Calculated properties

* RhAl3 [Pm-3m]: rev-vdW-DF2 (remark: doubtful) average v$_F$ 5.954 10⁵ m/s
* Ba$_2$AgTaO$_6$ [I4/mmm, #139]: r²SCAN magnetic moment 0.00 μB/atom
* CaYGeH [P$\bar{6}$m2, #187]: r²SCAN N(E) within ~0.2 eV of E$_F$ 0.090 states/eV per atom
* α-TeO2 [P41212]: r²SCAN computed minimum direct band gap 3.50 eV; vs experiment: smallest direct gap = 3.79 eV (alpha-TeO2 (paratellurite), powder, diffuse reflectance spectroscopy)
* AuIn2 [Fm-3m]: PBEsol+D3(BJ) mean atomic volume 22.2 A^3/atom; vs experiment: volume = 22.91 Å³/atom (diffraction)
* GaAl$_2$N$_3$ [I4/mmm, #139], uniaxial strain ε = +1% along [100]: revTPSS m$_h$* (harmonic average over directions) 0.712 m₀, strain energy 1.197 meV/atom, σ (uniaxial, tension positive) 4.643 GPa
* Janus SnSSe [P3m1], +2% biaxial strain in the (0001) plane: PBE+D3(BJ) minimum optical phonon frequency ω$_{min}$ at the Γ point (imaginary modes negative) 142.1 cm^-1
* Th3Pt4 [I-43d]: r²SCAN ρ$_{calc}$ 14.82 g/cm³, E$_{compound}$ − E$_{competing}$ phases 34 meV/atom, cohesive energy (E$_{coh}$) 7.07 eV atom⁻¹, density of states at the Fermi level 0.50 per eV per atom
* hawleyite (CdS), at 4 GPa: GGA-PBEsol bulk elastic modulus 80 GPa; vs experiment: CdS (P63mc) at ambient pressure: bulk modulus = 62 GPa
* Nd8Ti8O19Se9 [P4/mmm]: r²SCAN formation enthalpy -2.99 eV atom⁻¹
* TiMoC$_2$ [P6$_3$/mmc, #194]: PBEsol, Reuss's bound at 300 K Reuss-averaged bulk modulus at room temperature (PBEsol) 313 GPa
* NaY$_2$CuS$_4$ [R3m, #160]: HSE computed minimum direct band gap 3.05 eV
* defect chalcopyrite CdIn$_2$Se$_4$: r²SCAN+rVV10 magnetic moment 0.00 μB/atom
* CsCl-type LiAg: GGA-PBEsol bulk elastic modulus 51 GPa
* NaV$_2$O$_3$ [Cmc2$_1$, #36]: r²SCAN+U magnetic moment 0.00 μB/atom
* Na$_2$BaPt [Cmcm, #63]: r²SCAN flat-surface solar absorptance 46 %, −ε$_1$/ε$_2$ at 633 nm 0.63, optical reflectivity at a wavelength of 633 nm 56 %, luminous transmittance in daylight (10 nm film) 56 %, reflectance difference between polarizations at 633 nm 33 points, ω$_p$,mid/ω$_p$,max (principal values) 0.86
* Cs$_2$MgH$_4$ [C2/m, #12]: DD-r²SCANH with spin-orbit coupling E$_g$^dir − E$_g$ (DD-r2SCANH) 0.10 eV
* Ru$_2$PdBe$_2$ [I4/mmm, #139]: r²SCAN mean atomic volume 11.4 A^3/atom
* Hf$_3$Zr$_2$S$_{10}$ [P$\bar{3}$m1, #164], applied [1$\bar{1}$00]–[11$\bar{2}$0] shear of +1.5%: PBE+D3(BJ) mean NN distance 2.541 Å, shortest center-to-vertex distance in the S coordination polyhedron 2.538 Å, maximum first-shell bond length around sulfur 2.557 Å
* AuCuSn2 [P-3m1]: GGA-PBE formation enthalpy -0.12 eV atom⁻¹
* Li$_6$RhBr$_8$ [I4/mmm, #139]: r²SCAN+rVV10 computed minimum direct band gap 0.71 eV
* Th$_2$PaPt$_4$ [I$\bar{4}$2d, #122]: r²SCAN mean atomic volume 23.0 A^3/atom
* Cs$_2$GeF$_6$ [Fm$\bar{3}$m, #225]: PET-MAD-S 1.6+D3(BJ) (machine-learned potential) formation enthalpy -3.06 eV atom⁻¹
* Zn$_2$Cd$_2$TeSe$_2$S [P2, #3]: r²SCAN m$_h$* (harmonic average over directions) 0.262 m₀, Zn$_4$TeSe$_2$S–Cd$_4$TeSe$_2$S mixing energy (P$\bar{4}$2m endmembers as reference) 14.05 meV/atom
* K2BaMgSb2 [Pmc21]: HSE computed minimum direct band gap 1.17 eV, ρ$_{calc}$ 3.71 g/cm³
* Mg$_3$Br$_5$F [P31m, #157]: r²SCAN mean atomic volume 26.5 A^3/atom
* PbTiCl6 [R3]: LDA m$_h$* (harmonic average over directions) 1.708 m₀
* AlB$_2$P$_2$As [I$\bar{4}$m2, #119]: WC minimum optical phonon frequency ω$_{min}$ at the Γ point (imaginary modes negative) 143.3 cm^-1
* K$_3$Ag$_3$As$_2$ [R$\bar{3}$m, #166], temperature: 600, bands: hse06, doping: 20: Boltzmann transport at a constant relaxation time (r²SCAN's bands fitted to HSE06's, with spin-orbit coupling) S (n-type, 10²⁰ cm⁻³, 600 K, constant τ) -161 μV K⁻¹, conductivity effective mass at an electron concentration of 10²⁰ cm⁻³ and 600 K 0.36 m₀, Fermi surface complexity factor at 600 K for an electron concentration of 10²⁰ cm⁻³ 2.9, (S²σ)_max for electron doping (CRTA, τ = 10 fs, T = 600 K) 31.3 μW/(cm K²), n-type PF_max (best axis, 600 K, τ = 10 fs) 39.1 μW/(cm K²), ratio of the maximum n-type power factor along the best axis to the worst-axis power factor at the same carrier concentration and 600 K 2.4
* GaCBr, two-dimensional crystal, bilayer, 0° twist, Br atop Ga: PBE+D3(BJ) work function 5.49 eV
* As$_4$Se$_2$S$_3$ [P2$_1$/m, #11]: r²SCAN+rVV10 ρ$_{calc}$ 3.88 g/cm³, E$_{compound}$ − E$_{competing}$ phases 22 meV/atom, cohesive energy (E$_{coh}$) 3.12 eV atom⁻¹
* wurtzite AlN [P63mc], -2.25% biaxial strain in the (0001) plane: GGA-PBEsol conduction-band effective mass 0.31 m₀